Calculated properties

HgMgCs2F6 [Fm-3m] | DD-RSH-CAM with spin-orbit coupling | calculated E_g: 8.33 eV
GaBP2 [R3m] | GGA-PBEsol | incompressibility: 112 GPa
zinc-blende BAs | r²SCAN | mean atomic volume: 13.7 Å³ per atom [lab value: volume 13.63 Å³/atom (diffraction)]
AlGaInP3 [P3m1] | PW91 | calculated E_g: 0.95 eV
Ga3Ni2 [P-3m1] | r²SCAN | intrinsic resistivity at 300 K: 7.0 μΩ cm
SnHfSe4 [I-4] | HSE06@PBE | calculated E_g: 1.68 eV
TaLuO4 [I41/a] | HSE06 | calculated minimum direct energy gap: 6.16 eV
SiSn [P63mc], biaxially strained by +1.5% in the (0001) plane | PBE0 | calculated E_g: 1.24 eV
Ta2MoZn [Fm-3m] | GGA-PBE | frequency of the lowest Γ-point optical mode (negative values denote imaginary frequencies): 113.1 1/cm
TiCu [Pmma] | GGA-PBEsol | frequency of the lowest Γ-point optical mode (negative values denote imaginary frequencies): 102.3 1/cm
Ba2ZnB2O6 [R-3m] | r²SCAN | ρ_calc: 5.53 g/cm^3 | decomposition energy ΔE_d (compound minus competing phases): 22 meV atom⁻¹ | cohesive energy: 5.90 eV atom⁻¹
ZrSe2 [P-3m1] | HSE06+D3 | mean atomic volume: 23.8 Å³ per atom